Computed values

| Formula | Symmetry | System | Theory | Remark | Result | experiment |
|---|---|---|---|---|---|---|
| PdRb<sub>2</sub>O<sub>2</sub> | Cmc2<sub>1</sub>, #36 | - | SevenNet-0 (machine-learned potential) | without LO-TO splitting | highest optical phonon frequency at Γ 446 cm^-1 | - |
| ScRhZn4 | F-43m | (100) surface, ending in Rh over 2 Zn | DFT-r2SCAN | - | work function 4.5 eV | - |
| TiCa<sub>2</sub>O<sub>4</sub> | Fddd, #70 | - | DFT-r2SCAN | - | elastic constant C<sub>44</sub> 14.3 GPa; elastic constant C<sub>55</sub> 41.4 GPa; elastic constant C<sub>66</sub> 36.0 GPa | - |
| InAgLi<sub>2</sub> | F-43m, #216 | - | DFT-r2SCAN | - | unscreened plasma energy of the conduction electrons 7.53 eV; lowest-energy plasmon 2.93 eV; width Δ(ħω) of the transparency band above the plasmon 0.00 eV; −ε′/ε″ (633 nm) 5.8; solar absorptance at zero transmittance 16 %; light transmittance τ<sub>v</sub> of a 10 nm layer 67 % | - |
| RbVO<sub>5</sub>P | P2<sub>1</sub>2<sub>1</sub>2<sub>1</sub>, #19 | at 300 K | r2SCAN+U | - | ω at 50% κ<sub>ph</sub> accumulation 41 cm^-1; ω at 90% κ<sub>ph</sub> accumulation 302 cm^-1 | - |
| Nb3B3C | Cmcm | - | DFT-r2SCAN | - | unscreened plasma energy of the conduction electrons 4.13 eV; minimum unscreened ħω_p over polarizations 2.56 eV; lowest-energy plasmon 23.16 eV; −ε′/ε″ (633 nm) 0.02; solar absorptance at zero transmittance 40 %; light transmittance τ<sub>v</sub> of a 10 nm layer 17 % | - |
| GdLiF<sub>4</sub> | I4<sub>1</sub>/a, #88 | - | RPBE | - | heat of formation -3.6 eV/atom | - |
| LaRhIn2 | Cmcm | - | DFT-r2SCAN | - | V<sub>zz</sub> at the In nucleus 7.54 ×10²¹ V/m²; EFG asymmetry parameter η at the In site 0.11; magnitude of e²qQ/h at the In site 141 MHz; highest In NQR frequency 23.4 MHz | - |
| Ba3Ga3N5 | C2/c | - | DFT-PBEsol | - | crystal density 6.13 g/cm3; formation energy with respect to competing phases 10 meV/atom | density 6.004 g/cm³ (monoclinic, calculated from X-ray cell) |
| BiSr<sub>3</sub>LiO<sub>6</sub> | C2/c, #15 | - | r2SCAN shifted to the HSE06 gap | - | index of refraction at 589 nm for light polarized 39° from the c-axis 1.94; index of refraction at 43° to the a-axis for a wavelength of 589 nm 1.94; refractive index at 589 nm for light polarized along b 1.95 | - |
| MoZrSi | Pnma, #62 | - | optB88-vdW | - | DOS within ~0.4 eV of E<sub>F</sub> 0.482 states/eV per atom | - |
| NpPtCs<sub>2</sub>O<sub>6</sub> | I4/mmm, #139 | - | DFT-r2SCAN | - | energy above the ground-state hull 79 meV/atom; cohesive energy of the solid 4.84 eV/atom; crystal density 7.02 g/cm3; DFT+SOC formation energy -2.029 eV/atom | - |
| CoY<sub>2</sub>RaO<sub>5</sub> | Immm, #71 | - | r2SCAN+U | - | Co-site μ<sub>spin</sub> magnitude (incl. SOC) 2.45 μB | - |
| Mo<sub>5</sub>Si<sub>3</sub>(101)/Sr<sub>3</sub>SiO<sub>5</sub>(110) stack | - | - | r2SCAN+rVV10 | this method failed a lab check: work of separation | ideal work of separation (W<sub>sep</sub>) 1.57 J/m2 | - |
| Mg<sub>5</sub>SeS<sub>4</sub> | I4/mmm, #139 | - | DFT-HSE06 | - | calculated direct gap E<sub>g</sub>^dir 3.68 eV; calculated band gap with SOC 3.45 eV | - |
| PtSn<sub>2</sub>S<sub>6</sub> | C2/m, #12 | - | rVV10 | - | lattice parameter along the a axis 12.95 Å; lattice parameter b 3.707 Å; c-axis lattice parameter 8.446 Å; crystal density 5.218 g/cm3; average nearest-neighbor distance ⟨d<sub>NN</sub>⟩ 2.512 Å; β (conventional cell) 101.2 deg | - |
| Mg2In2S5 | P-3m1 | - | G0W0@r2SCAN (with r2SCAN's spin-orbit coupling added) | - | minimum vertical band gap from one-shot GW with spin-orbit coupling 2.61 eV; lowest direct bandgap relative to the fundamental bandgap (one-shot GW with spin-orbit interaction) 0.00 eV | - |
| La2Ir3Al9 | Cmcm | - | DFT-r2SCAN | - | reflectivity for light of wavelength 450 nm 51 %; reflectivity for light of wavelength 550 nm 52 %; reflectivity for light of wavelength 633 nm 47 %; reflectivity for light of wavelength 650 nm 46 % | - |
| IrTa<sub>3</sub>Zr<sub>2</sub> | P6<sub>3</sub>/mmc, #194 | - | DFT-r2SCAN | - | bandwidth of hyperbolic dispersion 0.00 eV; ⟨ε<sub>2</sub>^inter⟩ (800–2500 nm) 43 | - |
| Ni<sub>9</sub>Y<sub>2</sub>Sr | R-3m, #166 | - | DFT-r2SCAN | - | modulus of elasticity in shear 52.3 GPa; Young's modulus (Y) 138 GPa; lateral contraction ratio ν 0.32; crystal density 7.57 g/cm3; bulk modulus −V(∂P/∂V) 129 GPa; A^U 0.37 | - |
| Sn<sub>2</sub>Ag<sub>2</sub>HfSc | P3m1, #156 | - | DFT-r2SCAN | - | V/N 21 Å³/atom | - |
| AlNbRh<sub>2</sub> | P4/mmm, #123 | - | DFT-r2SCAN | - | crystal density 9.37 g/cm3; formation energy with respect to competing phases -6 meV/atom; cohesive energy of the solid 6.06 eV/atom; DOS at E<sub>F</sub> 0.51 per eV per atom | - |
| C<sub>2</sub>H<sub>2</sub>N<sub>6</sub> | P2<sub>1</sub>/c, #14 | - | r2SCAN+rVV10 | - | K<sub>0</sub> 27 GPa | - |
| ScB12 | Fm-3m | - | r2SCAN+rVV10 | - | V/N 8 Å³/atom | volume 7.80 Å³/atom (diffraction) |